DFT results

We ran r²SCAN+D4 on TeBr3 [Cm, no. 8] (under 1.5 GPa) and found that its volume is 31 Å³ per atom.
When CdPt3O6 [Cmmm] is calculated with r2SCAN meta-GGA, the theoretical least direct gap is 0.43 eV and the theoretical band gap with spin-orbit coupling is 0.37 eV.
We ran r2SCAN meta-GGA on MgMnGa2 [P4/mmm, no. 123] and found that its bulk modulus is 72 GPa.
When alpha-ZrI2 [P21/m] is calculated with r²SCAN and r²SCAN+rVV10, the static dielectric constant is 14.
We ran r2SCAN meta-GGA on Y6NiPt [Pmc2_1, no. 26] and found that its states at the Fermi level per eV per atom of its element (Y 4d) is 0.93, its states at the Fermi level per eV per atom of its element (Ni 3d) is 0.28 and its states at the Fermi level per eV per atom of its element (Pt 5d) is 0.11.
We ran r²SCAN+rVV10 on MnPtS4 [C2/m] (at 600 K) and found that its median free path (heat carriers) is 51 nm, its median speed (heat carriers) is 2.7 km/s and its median lifetime (heat carriers) is 16 ps.
We ran BEEF-vdW on the (11-20) facet of ordered Hf0.5Zr0.5B2 [P6/mmm, no. 191] (9.4 Å thick layer) and found that its work function is 4.4 eV.
When TiNb2V2B6 [Cmmm, no. 65] is calculated with r2SCAN meta-GGA, the mean Bader basin volume (Ti) is 8.2 Å³, the mean Bader basin volume (Nb) is 12.5 Å³, the mean Bader basin volume (V) is 9.6 Å³ and the mean Bader basin volume (B) is 9.2 Å³.
We ran r²SCAN+U on Mn2NbV3O12 [P1, no. 1] and found that its electron density of states mass is 11 m_e, its effective density of conduction states at 300 K is 9.7e+20 per cm³, its distance to the next conduction band of its spin is 0.05 eV, its hole mass is 4.3 m_e, its hole density of states mass is 4.7 m_e and its effective density of valence states at 300 K is 2.6e+20 per cm³.
We ran r²SCAN with HSE06 band edges on substitutional nitrogen on the oxygen site in alpha-GaPO4 [P3_121, no. 152] (6c site at fractional coordinates (0.13, 0.73, 0.8), growth optimized for forming this defect) and found that its formation energy with Fermi level in mid gap is 2.55 eV.
In the lab, Er3Ni7B2 (P63/mmc) shows a volume of 13.11 Å³/atom (diffraction). When Er3Ni7B2 [P6_3/mmc, no. 194] is calculated with r2SCAN meta-GGA, the volume is 13 Å³ per atom.
When BaAsN [C2/m, no. 12] is calculated with r²SCAN+rVV10, the unscreened plasma energy of free electrons is 3.25 eV, the least unscreened plasma energy over polarisations is 1.14 eV, the lowest plasmon is 8.97 eV, the plasmonic quality −ε1/ε2 at 633 nm is 0.03, the sunlight absorbed by an opaque piece is 60 % and the daylight through a 10 nm film is 65 %.
When Sc2Co [I4/mcm] is calculated with DFT (PBEsol), the lowest optical phonon at the zone centre (negative if imaginary) is 98.22 cm⁻¹.
When MgGeAsP [I2_12_12_1, no. 24] is calculated with HSE06 hybrid DFT, the theoretical band gap is 2.0 eV.
When YSc3Se4 [Cmmm, no. 65] is calculated with r2SCAN meta-GGA, the states at the Fermi level is 0.58 per eV per atom.
We ran DFT (PBEsol) on MgP2O6 [P-31m, no. 162] and found that its bulk modulus is 178 GPa.
When the (102) facet of ordered Mg0.5Zn0.5Se [I-42d, no. 122] (MgZnSe2 termination above MgZnSe2) is calculated with r²SCAN+rVV10, the outer atoms move out from slab middle (Se) is 0.15 Å, the outer atoms move out from slab middle (Mg) is -0.39 Å and the outer atoms move out from slab middle (Zn) is -0.50 Å.
We ran r²SCAN+SOC on In4Al2N5Sb [P3m1] and found that its formation energy is -0.2 eV per atom.
We ran HSE06 hybrid DFT on the complex formed by interstitial carbon and a substitutional aluminum dopant in diamond (C) (remark: Al_C–C_i(+3) has rearranged away from the named sites; Al_C–C_i(+3) may not be converged) and found that its binding energy (positive if they attract) (Al_C(+1) + C_i(+1) + h⁺ → Al_C–C_i(+3)) is 4.91 eV.
When CaSc2O4 [Cmcm, no. 63] is calculated with r2SCAN meta-GGA, the static dielectric constant is 20.
When Rb2BiPaO6 [Fm-3m, no. 225] is calculated with r2SCAN meta-GGA, the highest NQR line (O) is 1.88 MHz.
We ran HSE06 hybrid DFT on Ag2PdCl2F2 [Cmce, no. 64] and found that its theoretical band gap is 2.5 eV.
When MnRh4CuIn2 [P4/mmm, no. 123] is calculated with r2SCAN meta-GGA, the electrons per atom (filled shells, Mn 3d) is 5.4, the band centre from the Fermi level (filled shells, Mn 3d) is -2.84 eV, the electrons per atom (filled shells, Rh 4d) is 8.5, the band centre from the Fermi level (filled shells, Rh 4d) is -2.14 eV, the electrons per atom (filled shells, Cu 3d) is 9.7 and the band centre from the Fermi level (filled shells, Cu 3d) is -2.16 eV.
When SrCuPaS4 [P2_1/m, no. 11] is calculated with r2SCAN meta-GGA, the energy above hull is 22 meV/atom, the cohesive energy is 5.08 eV/atom, the density is 5.48 g/cm³ and the formation energy with spin-orbit coupling is -1.673 eV/atom.
When As vacancy in CuAu-I ordered InGaAs2 [P-4m2] (in the growth that favours it most) is calculated with r²SCAN+rVV10 with HSE06 band edges, the formation energy with Fermi level in mid gap is 1.73 eV.
We ran r²SCAN+D3(BJ) on Ta2O5 [Pmmn, no. 59] (using the V2O5 cell parameters) (remark: without LO-TO splitting) and found that its highest zone-center phonon frequency is 1118 cm⁻¹.
We ran r²SCAN shifted to the HSE06 gap + spin-orbit coupling on NaPb2IO6 [P21/c] and found that its refractive index at long wavelengths is 2.14, its electronic permittivity is 4.59, its refractive index at 589 nm is 2.21, its birefringence at long wavelengths is 0.037, its birefringence at 589 nm is 0.040 and its Abbe number is 22.
We ran r²SCAN+rVV10 on Ag3Sn(100) on a Cu3Al(001) substrate and found that its work of separation is 2.24 J/m², its shortest distance across is 2.57 Å and its contact potential is -0.31 eV.
We ran PBEsol+SOC on UNiGa5 [P4/mmm, no. 123] (remark: not the ground state) and found that its density of states within about 0.2 eV of the Fermi level is 1.053 states/eV per atom and its largest orbital moment on one atom, in size is 0.643 μB.
When AcTiO3Cl [C2/m] is calculated with r²SCAN + spin-orbit coupling, the valence spin splitting is 0.00 meV, the valence spin splitting coefficient α is 0.00 eV Å, the conduction spin splitting is 0.00 meV and the conduction spin splitting coefficient α is 0.00 eV Å.
When Ir3Co2 [I4/mmm] is calculated with DFT (PBEsol), the net magnetic moment is 0.4 μB per atom.
We ran r²SCAN+rVV10 shifted to the HSE06 gap on Cs3Sm3NpS8 [R-3m, no. 166] and found that its refractive index at 589 nm (across c) is 2.23 and its refractive index at 589 nm (along c) is 2.08.